First-principles data

compound & space group & functional & result & measured \\
\hline
Y3Sc2S7 & C2/m & r²SCAN & elastic constant C$_{46}$ 3.2 GPa & - \\
Mg$_{2}$Sn$_{3}$O$_{8}$ & C2/m & r²SCAN & elastic constant C$_{46}$ -10.8 GPa & - \\
Na4Cu(P3O9)2·4H2O & P-1 & r²SCAN & elastic constant C$_{24}$ -6.4 GPa; elastic constant C$_{25}$ 2.3 GPa; elastic constant C$_{26}$ -1.4 GPa; elastic constant C$_{34}$ 9.7 GPa; elastic constant C$_{35}$ -4.1 GPa; elastic constant C$_{36}$ -4.9 GPa & - \\
Bi$_{2}$NiTiO$_{6}$ & P2$_{1}$/c & r²SCAN+U & elastic constant C$_{46}$ 1.2 GPa & - \\
Ba$_{2}$MgAl & Cmcm & r²SCAN & elastic constant C$_{11}$ 50.5 GPa; elastic constant C$_{12}$ 10.7 GPa; elastic constant C$_{13}$ 7.9 GPa; elastic constant C$_{22}$ 45.2 GPa; elastic constant C$_{23}$ 14.0 GPa; elastic constant C$_{33}$ 40.3 GPa & - \\
Sc$_{3}$MoMn$_{8}$ & P1 & r²SCAN & elastic constant C$_{11}$ 168 GPa; elastic constant C$_{12}$ 29.7 GPa; elastic constant C$_{13}$ 31.2 GPa; elastic constant C$_{22}$ 157 GPa; elastic constant C$_{23}$ 20.6 GPa; elastic constant C$_{33}$ 160 GPa & - \\
C9H7FeO4 & P-1 & r²SCAN+rVV10 & elastic constant C$_{45}$ 1.7 GPa; elastic constant C$_{46}$ -1.9 GPa; elastic constant C$_{56}$ -2.2 GPa & - \\
Mg$_{5}$CdO$_{6}$ & C2/m & r²SCAN & elastic constant C$_{46}$ -17.5 GPa & - \\
Nb$_{2}$Co & I4/mcm & r²SCAN & elastic constant C$_{11}$ 321 GPa; elastic constant C$_{12}$ 164 GPa; elastic constant C$_{13}$ 144 GPa; elastic constant C$_{33}$ 341 GPa; elastic constant C$_{44}$ 70.0 GPa; elastic constant C$_{66}$ 36.1 GPa & - \\
YFe$_{2}$O$_{4}$ & P$\bar{1}$ & r²SCAN+U & elastic constant C$_{44}$ 70.8 GPa; elastic constant C$_{55}$ 58.4 GPa; elastic constant C$_{66}$ 53.1 GPa; elastic constant C$_{14}$ -2.4 GPa; elastic constant C$_{15}$ 0.0 GPa; elastic constant C$_{16}$ -3.0 GPa & - \\
LaRh2GaAs & P4/nmm & r²SCAN & elastic constant C$_{11}$ 179 GPa; elastic constant C$_{12}$ 109 GPa; elastic constant C$_{13}$ 119 GPa; elastic constant C$_{33}$ 193 GPa; elastic constant C$_{44}$ 55.5 GPa; elastic constant C$_{66}$ 33.6 GPa & - \\
MgV$_{2}$O$_{2}$F$_{6}$ & P1 & r²SCAN+U & elastic constant C$_{44}$ 22.1 GPa; elastic constant C$_{55}$ 21.1 GPa; elastic constant C$_{66}$ 52.1 GPa; elastic constant C$_{14}$ -3.8 GPa; elastic constant C$_{15}$ -7.0 GPa; elastic constant C$_{16}$ -9.2 GPa & - \\
W$_{3}$Mo$_{3}$Al$_{2}$ & R32 & r²SCAN & elastic constant C$_{11}$ 431 GPa; elastic constant C$_{12}$ 151 GPa; elastic constant C$_{13}$ 171 GPa; elastic constant C$_{33}$ 411 GPa; elastic constant C$_{44}$ 160 GPa; elastic constant C$_{14}$ 27.7 GPa & - \\
LaHf$_{2}$F$_{11}$ & Ibam & r²SCAN & elastic constant C$_{11}$ 192 GPa; elastic constant C$_{12}$ 68.1 GPa; elastic constant C$_{13}$ 51.1 GPa; elastic constant C$_{22}$ 159 GPa; elastic constant C$_{23}$ 68.1 GPa; elastic constant C$_{33}$ 96.7 GPa & - \\
La$_{4}$Co$_{3}$MnO$_{12}$ & P$\bar{1}$ & r²SCAN+U & elastic constant C$_{24}$ 10.4 GPa; elastic constant C$_{25}$ 1.4 GPa; elastic constant C$_{26}$ -0.4 GPa; elastic constant C$_{34}$ 4.7 GPa; elastic constant C$_{35}$ -1.7 GPa; elastic constant C$_{36}$ 0.4 GPa & - \\
alpha-caesium lead bromide & - & r²SCAN+rVV10 & elastic constant C$_{11}$ 54.8 GPa; elastic constant C$_{12}$ 6.8 GPa; elastic constant C$_{44}$ 4.8 GPa & C44 = 2.45 GPa (at 420 K, by inelastic neutron scattering, on a single crystal) \\
MgNi$_{2}$As$_{2}$ & C2/m & r²SCAN & elastic constant C$_{44}$ 15.7 GPa; elastic constant C$_{55}$ 26.3 GPa; elastic constant C$_{66}$ 56.6 GPa; elastic constant C$_{15}$ -2.5 GPa; elastic constant C$_{25}$ -3.2 GPa; elastic constant C$_{35}$ 1.2 GPa & - \\
Y$_{2}$W$_{2}$Si$_{2}$C & C2/m & r²SCAN & elastic constant C$_{11}$ 299 GPa; elastic constant C$_{12}$ 140 GPa; elastic constant C$_{13}$ 81.1 GPa; elastic constant C$_{22}$ 209 GPa; elastic constant C$_{23}$ 101 GPa; elastic constant C$_{33}$ 258 GPa & - \\
AsOF & Cc & r²SCAN+rVV10 & elastic constant C$_{11}$ 47.0 GPa; elastic constant C$_{12}$ 1.2 GPa; elastic constant C$_{13}$ 2.4 GPa; elastic constant C$_{22}$ 24.3 GPa; elastic constant C$_{23}$ 12.3 GPa; elastic constant C$_{33}$ 60.9 GPa & - \\
RuSrF6 & P-1, no. 2 & r²SCAN & elastic constant C$_{45}$ 4.9 GPa; elastic constant C$_{46}$ 7.6 GPa; elastic constant C$_{56}$ 6.2 GPa & - \\
Sc$_{4}$SiTe$_{3}$ & P2/c & r²SCAN & elastic constant C$_{46}$ 10.0 GPa & - \\
Mg$_{3}$TeSe$_{2}$ & Cc & r²SCAN+rVV10 & elastic constant C$_{46}$ -6.8 GPa & - \\
Cu$_{2}$ZnSiTeSe$_{3}$ & Cm & r²SCAN & elastic constant C$_{44}$ 41.9 GPa; elastic constant C$_{55}$ 41.1 GPa; elastic constant C$_{66}$ 19.3 GPa; elastic constant C$_{15}$ 0.1 GPa; elastic constant C$_{25}$ -0.7 GPa; elastic constant C$_{35}$ 0.3 GPa & - \\
Zr$_{4}$C$_{2}$SbS & P$\bar{6}$m2 & r²SCAN & elastic constant C$_{11}$ 228 GPa; elastic constant C$_{12}$ 118 GPa; elastic constant C$_{13}$ 109 GPa; elastic constant C$_{33}$ 273 GPa; elastic constant C$_{44}$ 118 GPa & - \\
Ca$_{3}$SeS$_{2}$ & Immm & r²SCAN & elastic constant C$_{11}$ 110 GPa; elastic constant C$_{12}$ 22.5 GPa; elastic constant C$_{13}$ 41.6 GPa; elastic constant C$_{22}$ 128 GPa; elastic constant C$_{23}$ 22.4 GPa; elastic constant C$_{33}$ 110 GPa & - \\
EuNiIn$_{4}$ & Cmcm & r²SCAN & elastic constant C$_{44}$ 32.2 GPa; elastic constant C$_{55}$ 48.4 GPa; elastic constant C$_{66}$ 36.9 GPa & - \\
V3Rh2 & I4/mmm & r²SCAN & elastic constant C$_{11}$ 283 GPa; elastic constant C$_{12}$ 182 GPa; elastic constant C$_{13}$ 168 GPa; elastic constant C$_{33}$ 295 GPa; elastic constant C$_{44}$ 69.8 GPa; elastic constant C$_{66}$ 85.4 GPa & - \\
Sc$_{7}$Zr$_{2}$ & Cmcm & r²SCAN & elastic constant C$_{44}$ 37.7 GPa; elastic constant C$_{55}$ 37.9 GPa; elastic constant C$_{66}$ 36.0 GPa & - \\
ZrTa$_{2}$Nb$_{6}$ & C2/m & r²SCAN & elastic constant C$_{44}$ 43.9 GPa; elastic constant C$_{55}$ 48.3 GPa; elastic constant C$_{66}$ 38.4 GPa; elastic constant C$_{15}$ -6.0 GPa; elastic constant C$_{25}$ 15.9 GPa; elastic constant C$_{35}$ -2.5 GPa & - \\
CuAl$_{2}$CrTi$_{2}$S$_{8}$ & Cm & r²SCAN+U and HSE06 & elastic constant C$_{11}$ 156 GPa; elastic constant C$_{12}$ 60.8 GPa; elastic constant C$_{13}$ 60.0 GPa; elastic constant C$_{22}$ 160 GPa; elastic constant C$_{23}$ 55.2 GPa; elastic constant C$_{33}$ 173 GPa & - \\
Hf$_{2}$Ti$_{2}$Al$_{3}$ & P6/mmm & r²SCAN & elastic constant C$_{11}$ 256 GPa; elastic constant C$_{12}$ 51.4 GPa; elastic constant C$_{13}$ 66.1 GPa; elastic constant C$_{33}$ 233 GPa; elastic constant C$_{44}$ 99.7 GPa & - \\
YNbCo$_{4}$B$_{4}$ & P4/mmm & r²SCAN & elastic constant C$_{11}$ 391 GPa; elastic constant C$_{12}$ 134 GPa; elastic constant C$_{13}$ 117 GPa; elastic constant C$_{33}$ 291 GPa; elastic constant C$_{44}$ 151 GPa; elastic constant C$_{66}$ 193 GPa & - \\